First-principles data

[DFT-r2SCAN] 9R-BaO3Ru (R-3m): total magnetic moment per atom = 0.13 Bohr magnetons per atom; vs lab value: BaO3Ru (3C cubic perovskite, Pm-3m): saturation moment per atom 0.16 μB
[DFT-r2SCAN] Pt5Ag6 (C2/m): ε2 at 0.5 eV excluding the intraband (Drude) term = 56, ε2 at 0.75 eV excluding the intraband (Drude) term = 42, ε2 at 1 eV excluding the intraband (Drude) term = 36, ε2 at 1.25 eV excluding the intraband (Drude) term = 33, ε2 at 1.5 eV excluding the intraband (Drude) term = 26, ε2 at 2 eV excluding the intraband (Drude) term = 18
[DFT-r2SCAN] monoclinic AuCu2Ge4 (C2/m): plasma frequency = 7.46 eV, RMS Fermi velocity = 10.0 ×10⁵ m/s, product of resistivity and mean free path = 9.51 ×10⁻¹⁶ Ω m², min. plasma freq. = 7.00 eV, ħω_p (max) = 7.70 eV, ρλ along the most favorable axis = 9.00 ×10⁻¹⁶ Ω m²
[DFT-r2SCAN] tetragonal CuHf3Zn12 (P4/mmm): principal component of the electric field gradient at the copper site = -0.90 ×10²¹ V/m², EFG asymmetry parameter η at the Cu site = 0.00, magnitude of e²qQ/h at the Cu site = 4.80 MHz, highest nuclear quadrupole resonance frequency of copper = 2.40 MHz
[DFT-r2SCAN] Na2ZnSi (Cmcm): plasma frequency = 0.65 eV, RMS Fermi velocity = 2.54 ×10⁵ m/s, product of resistivity and mean free path = 315 ×10⁻¹⁶ Ω m², min. plasma freq. = 0.42 eV, ħω_p (max) = 0.86 eV, ρλ along the most favorable axis = 191 ×10⁻¹⁶ Ω m²
[r2SCAN+DMFT at 600 K with a fixed double counting, paramagnetic] SrNi4CuSi3 (Cmcm), double counting: fixed, bands: r2scan, kelvin: 600: DMFT gap in the paramagnetic phase = 0.0 eV, DMFT mass enhancement = 1.14
[DFT-r2SCAN] monoclinic Co2In5La4 (P2/m): saturation magnetisation μ_0M_s = 0.054 T, spin polarization at EF = -20 %
[r2SCAN+rVV10] Sr2Ge2Se5 (P21/c): mean atomic volume = 26.5 Å3/atom
[r2SCAN+rVV10] Zr2InN(0001) on top of Te(10-10): shortest interatomic distance across the interface = 2.80 Å, interface dipole = 0.05 eV
[DFT-PBEsol] RaCaScNbO6 (F-43m): mean atomic volume = 13.5 Å3/atom
[r2SCAN with spin–orbit coupling] rhombohedral Mg2O14Sb3Y3 (R-3m), free carriers (electrons): maximum S²σ/τ at 300 K = 2.6 ×10¹⁰ W/(m K² s), maximum S²σ/τ at 600 K = 7.2 ×10¹⁰ W/(m K² s), maximum S²σ/τ at 900 K = 13 ×10¹⁰ W/(m K² s)
[r2SCAN, from the optical spectrum] orthorhombic FGe4O7 (Imm2): ωp,intra = 3.29 eV
[DFT-r2SCAN] tetragonal In4Sc5Zr (P4/mmm): Bader partial charge averaged over Sc sites = 1.22 e, Bader partial charge averaged over Zr sites = -1.06 e, Bader partial charge averaged over In sites = -1.26 e
[MACE-MPA-0 (machine-learned potential)] hexagonal Sc2TaZn6 (P6/mmm): lowest optical phonon frequency at Γ (imaginary shown as negative) = 86.51 cm⁻¹
[r2SCAN+rVV10] rhombohedral Cl2SiY2 (R-3m): computed Eg (direct) = 0.59 eV
[DFT-r2SCAN] tetragonal CaMgO4Zn2 (I-42m): energy separation ΔE to the next valence band = 0.14 eV
[r2SCAN with spin–orbit coupling] cubic Al20Cr2Y (Fd-3m): spin magnetization μ₀M = 0.10 T
[r2SCAN+rVV10] monoclinic Br6PaPd (C2/m): Bader partial charge averaged over Pd sites = 0.40 e, Bader partial charge averaged over Pa sites = 2.39 e, Bader partial charge averaged over Br sites = -0.46 e
[CCSD(T) embedded in RPA+] ZnS, Hf migration by the interstitial mechanism, zinc-blende, charge +4 (remark: In r2SCAN a form with the displaced host atom further from the guest, or the host further rearranged, lies up to 0.3 eV below the lowest compact form; this method missed its lab check): activation energy for 3D migration = 0.86 eV
[DFT-HSE06] orthorhombic S4TiTl2 (Pbca): computed VBM–CBM gap = 2.03 eV
[DFT-r2SCAN] orthorhombic Ba2Cu2In (Cmmm): abs. cross section per particle volume (small sphere in water, 400–700 nm) = 26 μm²/μm³, abs. cross section per particle volume (small sphere in water, 700–1350 nm) = 8.0 μm²/μm³
[DFT-r2SCAN] ε-VO(PO4) (Cc): electron effective mass mn* (density of states) = 2.9 m0, effective density of states in the conduction band at 300 K = 1.3e+20 cm⁻³, E_CB2 − E_CB1 = 0.08 eV, effective mass of a hole (m*h) = 3.0 m0, effective hole mass for density of states calculations = 5.8 m0, effective density of states for holes at T = 300 K = 3.5e+20 cm⁻³
[r2SCAN+U] rhombohedral Fe4NiO8Zn (R3m): mass density = 5.23 g cm⁻³; vs lab value: Zn0.5Ni0.5Fe2O4 (alloy, spinel, Fd-3m): density 5.35 g/cm³ (ceramic, 298 K, X-ray density, X-ray diffraction)
[DFT-r2SCAN] monoclinic ordered In0.5GaAl0.5O3 (C2/c), 600 K: a-axis lattice thermal conductivity = 4.8 W/m-K, κ_lat (b axis) = 5.7 W/m-K, lattice thermal conductivity κl in the c direction = 7.6 W/m-K
[DFT-r2SCAN] YNi5Si2 (Immm): hyperbolic window width = 0.00 eV, mean imaginary dielectric constant ε₂ due to interband transitions at wavelengths of 800 to 2500 nm = 47
[DFT-r2SCAN] tetragonal Cu5Mg3 (P4/mmm): bare Drude plasma energy = 7.99 eV, lowest-energy plasmon = 12.85 eV, plasmonic quality factor −ε1/ε2 at 633 nm = 2.0, solar absorptance of an opaque sample = 19 %, T_lum (film thickness 10 nm) = 38 %, hyperbolic window width = 0.00 eV
[DFT-r2SCAN] NbSb (Cmcm): abs. cross section per particle volume (small sphere in water, 400–700 nm) = 12 μm²/μm³, abs. cross section per particle volume (small sphere in water, 700–1350 nm) = 4.6 μm²/μm³
[r2SCAN+U] Ni2CrSnO6 (R3): logarithmic volume derivative of the magnetic moment = 0.27, B = 206 GPa
[MS1] tetragonal Au3Pd (I4/mmm), in the Au3Cu lattice (remark: doubtful): mean Fermi velocity ⟨vF⟩ = 9.883 10⁵ m/s
[DFT-r2SCAN] (110) orthorhombic AlCRe2Y surface (Cmcm): E_surf = 2.04 J/m²
[DFT-r2SCAN] (110) orthorhombic AlGd3O6 surface (Cmc2_1), terminated by O over Gd, O and Al: computed energy gap at the surface = 3.62 eV
[r2SCAN+U] trigonal Cr2O6U (P-31m): average frequency weighted by the Cr partial VDOS = 311 cm⁻¹, average frequency weighted by the U partial VDOS = 162 cm⁻¹, average frequency weighted by the O partial VDOS = 430 cm⁻¹